At the r2SCAN meta-GGA level, FeHC5O4 (space group C2/m, #12) shows an interband ε2 (3 eV) of 1.0 and an interband ε2 (5 eV) of 2.1.

At the r2SCAN meta-GGA level, Mn5Al2Si3 (space group P21) shows a density of 5.41 g/cm³, an energy above competing phases of 80 meV/atom, a cohesive energy of 4.00 eV/atom and a states at Fermi level of 0.40 per eV per atom.

According to r2SCAN meta-GGA, ScCuS2 (space group C2/m, #12) (300 K) has a median free path (heat carriers) of 47 nm, a median speed (heat carriers) of 2.8 km/s and a median lifetime (heat carriers) of 13 ps.

According to r2SCAN meta-GGA, amorphous Ni44P25Pt16Au15 (remark: a learned potential made the glass) has a harmonic heat capacity (500 K) of 0.256 J/(g K) and a harmonic heat capacity (600 K) of 0.259 J/(g K).

According to HSE06 hybrid DFT, In0.5Al0.5P on In0.5Ga0.5P(001) with Cl incorporated interstitially at the interface (impurity sheet density 1.55×10¹⁴ cm⁻²) has an energy relative to the main interface site (as an interstitial, in the interior of In0.5Ga0.5P) of 0.18 eV, an energy relative to the main interface site (as an interstitial, in the interface) of 0.00 eV and an energy relative to the main interface site (as an interstitial, in the interior of In0.5Al0.5P) of 0.04 eV.

According to r2SCAN meta-GGA, Zn2Pr (space group Imma, #74) has a colour CIELAB (L*) of 78, a colour CIELAB (a*) of 3, a colour CIELAB (b*) of 6 and a colour CIELAB (C*) of 7.

According to r2SCAN meta-GGA, TaCo (space group Pm-3m) (remark: not the ground state) has a density of states within about 0.2 eV of the Fermi level of 0.308 states/eV per atom, a mean Fermi velocity of 4.731 10⁵ m/s, a spin polarisation near the Fermi level of 35.84 %, a shear modulus (Hill average) of 98.57 GPa, a Young's modulus (Hill average) of 257.3 GPa and an elastic constant C11 of 336.1 GPa.

At the r2SCAN meta-GGA level, Sr2Au4Ge3Sb (space group P-4m2) shows a field gradient Vzz (Sr) of 1.58 ×10²¹ V/m², a field gradient's asymmetry (Sr) of 0.27, a quadrupole coupling size (Sr) of 11.6 MHz, a highest NQR line (Sr) of 1.93 MHz, a field gradient Vzz (Sb) of -10.6 ×10²¹ V/m² and a field gradient's asymmetry (Sb) of 0.00.

According to HISS, TlLi3 (space group Fm-3m, #225) (under biaxial strain of -0.5% in the (111) plane) (remark: without LO-TO splitting) has a highest zone-center phonon frequency of 350 cm-1.

At the r2SCAN meta-GGA level, ZrRu2IrB (space group P4/mmm) shows an electrons per atom (filled shells, Zr 4d) of 2.7, a band centre from the Fermi level (filled shells, Zr 4d) of -2.91 eV, an electrons per atom (filled shells, Ru 4d) of 7.3, a band centre from the Fermi level (filled shells, Ru 4d) of -2.77 eV, an electrons per atom (filled shells, Ir 5d) of 7.8 and a band centre from the Fermi level (filled shells, Ir 5d) of -3.66 eV.

According to r2SCAN meta-GGA, Au2Ti4CN (space group P-3m1, #164) has a mean Bader charge (Ti) of 1.57 e, a mean Bader charge (Au) of -1.17 e, a mean Bader charge (C) of -2.04 e and a mean Bader charge (N) of -1.92 e.

At the HSE06 + spin-orbit coupling level, InZn2AgTe4 (space group I-42m, #121) shows a undoped conductivity over relaxation time (a, 900 K) of 0.0013 ×10¹⁸ per Ω m s and a undoped conductivity over relaxation time (c, 900 K) of 0.0012 ×10¹⁸ per Ω m s.

At the r2SCAN meta-GGA level, pyrochlore Ti2Tb2O7 shows a mean phonon frequency (Tb) of 111 cm-1, a mean phonon frequency (Ti) of 274 cm-1 and a mean phonon frequency (O) of 422 cm-1.

According to r2SCAN meta-GGA, Ga2CuNiLa (space group P4/nmm, #129) has a mean Bader basin volume (La) of 21.6 Å³, a mean Bader basin volume (Ni) of 15.7 Å³, a mean Bader basin volume (Cu) of 17.2 Å³ and a mean Bader basin volume (Ga) of 17.5 Å³.

According to HSE06 hybrid DFT, BeCN2 (space group I-4m2, #119) (uniaxial strain ε = -2% along [001]) has a computed smallest direct gap of 5.551 eV.

At the r2SCAN meta-GGA level, Al4CaSrO8 (space group Imm2, #44) (remark: signs depend on the cell's orientation) shows a piezoelectric strain coefficient (d15) of -2.0 pC/N, a piezoelectric strain coefficient (d24) of -2.5 pC/N, a piezoelectric strain coefficient (d31) of 0.7 pC/N, a piezoelectric strain coefficient (d32) of 5.3 pC/N and a piezoelectric strain coefficient (d33) of -11.0 pC/N.

According to r2SCAN+rVV10, IrNaKBr6 (space group P312, #149) has a formation energy of -0.94 eV/atom.

At the r2SCAN meta-GGA level, GaRhTi (space group P63/mmc, #194) shows an interband ε2 (3 eV) of 13 and an interband ε2 (5 eV) of 8.7.

At the r2SCAN meta-GGA level, Zn8PdIr2 (space group Immm, #71) shows an elastic constant (C44) of 53.8 GPa, an elastic constant (C55) of 75.6 GPa and an elastic constant (C66) of 11.7 GPa.

According to SG4, Al2GaHf (space group P4/mmm, #123) has a lowest optical phonon at the zone centre (negative if imaginary) of 124.4 cm⁻¹.

According to r2SCAN+rVV10, CsMnScS3 (space group Cmcm) has an electron density of states mass of 3.2 m_e, an effective density of conduction states at 300 K of 1.4e+20 per cm³, a distance to the next conduction band of its spin of 0.14 eV, a hole mass of 4.3 m_e, a hole density of states mass of 7.3 m_e and an effective density of valence states at 300 K of 5e+20 per cm³.

At the r2SCAN meta-GGA level, IrWP (space group Pnma, #62) shows a volume of 13.9 Å³/atom.

According to EAM (force field), Au3Pt2 (space group R-3m, #166) (under biaxial strain of +2% in the (0001) plane) has a lowest optical phonon at the zone centre (negative if imaginary) of 30.61 cm⁻¹.

At the BEEF-vdW level, Cd5Zn3Sr2 (space group P-4m2, #115) shows a formation energy of -0.23 eV/atom.

As measured, SnCd2O4 (Pbam) has a = 5.546, b = 9.888, c = 3.193 Å (diffraction, on the paper's own axes). At the optB86b-vdW level, SnCd2O4 (space group Pbam, #55) shows a lattice constant a of 5.612 Å, a lattice constant b of 9.968 Å and a lattice constant c of 3.215 Å.

According to r2SCAN meta-GGA, BiIn5Ca2 (space group Pbam, #55) has a unscreened plasma energy of free electrons of 5.42 eV, a least unscreened plasma energy over polarisations of 5.33 eV, a lowest plasmon of 11.42 eV, a plasmonic quality −ε1/ε2 at 633 nm of 1.4, a sunlight absorbed by an opaque piece of 19 % and a daylight through a 10 nm film of 23 %.

According to DFT-LDA, NbSe (space group P-6m2, #187) (remark: doubtful: it includes the strain energy of another functional's geometry) has a formation energy of -0.59 eV/atom.

At the r2SCAN meta-GGA level, Zn6Ag5 (space group Immm, #71) shows a states at the Fermi level of 0.25 per eV per atom.

At the r2SCAN meta-GGA level, Ga16Fe3Y4 (space group P4/mmm, #123) shows a formation energy of -0.44 eV/atom.

At the GW (G0W0 from r2SCAN) level, ScCa2SbO6 (space group Fm-3m, #225) shows a computed smallest direct gap of 5.981 eV.

According to r2SCAN+rVV10, Ce2SI2 (space group R-3m, #166) has a sizes of spin moments (with spin-orbit coupling, Ce) of 1.00 μB.

According to r2SCAN meta-GGA, Sc6GeSe5 (space group C2/m, #12) has an absorption of a small sphere in water (400 to 700 nm) of 16 μm²/μm³ and an absorption of a small sphere in water (700 to 1350 nm) of 21 μm²/μm³.